Compound	Space group	Case	Functional	Remark	Result	observed
B1 KI	-	pressure: 3 GPa	PBEsol	doubtful: the k-mesh, or the interpolation on it, may be too coarse	mean coefficient of linear thermal expansion at T = 300 K 18.95 ppm/K; Grüneisen constant γ at 300 K 1.328	KI (Fm-3m) at ambient pressure: linear thermal expansion coefficient 43 10⁻⁶/K (313 K), Grüneisen parameter 1.47 (283 K)
SnPbTe2	P4/mmm	-	PBEsol	doubtful	mean coefficient of linear thermal expansion at T = 300 K 21.47 ppm/K; Grüneisen constant γ at 300 K 2.412	-
HgTe	F-43m	-	PBEsol	doubtful	mean coefficient of linear thermal expansion at T = 300 K 5.639 ppm/K	linear thermal expansion coefficient 4.6 10⁻⁶/K (300 K)
rock-salt KBr	Fm-3m	at 3 GPa	PBE	doubtful	mean coefficient of linear thermal expansion at T = 300 K 20.61 ppm/K; Grüneisen constant γ at 300 K 1.326	KBr (Fm-3m) at ambient pressure: linear thermal expansion coefficient 39.2 10⁻⁶/K (295 K, compiled room-temperature measurements), Grüneisen parameter 1.43 (adiabatic decompression)
tetragonal PdO	-	pressure: 10 GPa	PBEsol	doubtful	mean coefficient of linear thermal expansion at T = 300 K 3.761 ppm/K; linear thermal expansion coefficient perpendicular to the c axis at 300 K 3.259 ppm/K; linear expansion coefficient α_∥c at 300 K 4.765 ppm/K	PdO (tetragonal, P42/mmc) at ambient pressure: linear thermal expansion coefficient 7.7 10⁻⁶/K (along c, 293 to 1023 K), linear thermal expansion coefficient 6.7 10⁻⁶/K (along a, 293 to 1023 K)
PdCdF6	R-3	-	PBEsol	doubtful	mean coefficient of linear thermal expansion at T = 300 K 16.32 ppm/K	-
diamond cubic Si	Fd-3m	at 2 GPa	PBEsol	doubtful	mean coefficient of linear thermal expansion at T = 300 K 1.621 ppm/K	Si (Fd-3m) at ambient pressure: linear thermal expansion coefficient 2.6 10⁻⁶/K (300 K)
rock-salt ZrC	Fm-3m	pressure: 3 GPa	PET-OMAD-S (machine-learned potential)	-	mean coefficient of linear thermal expansion at T = 300 K 4.499 ppm/K; Grüneisen constant γ at 300 K 1.240	ZrC (B1, Fm-3m) at ambient pressure: linear thermal expansion coefficient 7 10⁻⁶/K (mean coefficient)
rock-salt PbSe	-	-	PBE	doubtful	mean coefficient of linear thermal expansion at T = 300 K 27.50 ppm/K; Grüneisen constant γ at 300 K 2.819	linear thermal expansion coefficient 19.4 10⁻⁶/K (295 K), Grüneisen parameter 2 (powder, 298 K, thermodynamic)
Ge-I	-	-	PBEsol	doubtful	mean coefficient of linear thermal expansion at T = 300 K 5.839 ppm/K; Grüneisen constant γ at 300 K 0.704	linear thermal expansion coefficient 5.9 10⁻⁶/K (cubic, 298 K), Grüneisen parameter 0.7 (single crystal, from expansion and compressibility)
MgCN2	R-3m	-	PBEsol	doubtful: the k-mesh, or the interpolation on it, may be too coarse	mean coefficient of linear thermal expansion at T = 300 K 10.72 ppm/K; linear thermal expansion coefficient perpendicular to the c axis at 300 K 14.63 ppm/K; linear expansion coefficient α_∥c at 300 K 2.908 ppm/K; Grüneisen constant γ at 300 K 1.217	-
Al2GaN3	I4/mmm	-	PBEsol	doubtful	mean coefficient of linear thermal expansion at T = 300 K 8.158 ppm/K; linear thermal expansion coefficient perpendicular to the c axis at 300 K 7.982 ppm/K; Grüneisen constant γ at 300 K 1.848	-
zinc-blende ZnS	-	pressure: 10 GPa	LDA	doubtful	mean coefficient of linear thermal expansion at T = 300 K 1.516 ppm/K	ZnS (zinc blende, F-43m) at ambient pressure: linear thermal expansion coefficient 6.6 10⁻⁶/K (298 K)
CdHgS2	P-4m2	-	PBEsol	doubtful	mean coefficient of linear thermal expansion at T = 300 K 3.143 ppm/K	-
tetragonal PbTiO3	P4mm	-	PBEsol	doubtful	mean coefficient of linear thermal expansion at T = 300 K 0.269 ppm/K	linear thermal expansion coefficient -6 10⁻⁶/K (perovskite, ceramic)
rock-salt RbCl	Fm-3m	at 2 GPa	PBE	doubtful	mean coefficient of linear thermal expansion at T = 300 K 23.28 ppm/K; Grüneisen constant γ at 300 K 1.381	RbCl (Fm-3m) at ambient pressure: linear thermal expansion coefficient 36 10⁻⁶/K (300 K); RbCl (NaCl structure, Fm-3m) at ambient pressure: Grüneisen parameter 1.39 (from thermal data)
Al2NP	R3m	-	PBEsol	doubtful: differences from other cells or methods may come from unequal k-meshes, smearings or other settings	mean coefficient of linear thermal expansion at T = 300 K 5.103 ppm/K; linear thermal expansion coefficient perpendicular to the c axis at 300 K 6.699 ppm/K; linear expansion coefficient α_∥c at 300 K 1.911 ppm/K; Grüneisen constant γ at 300 K 0.805	-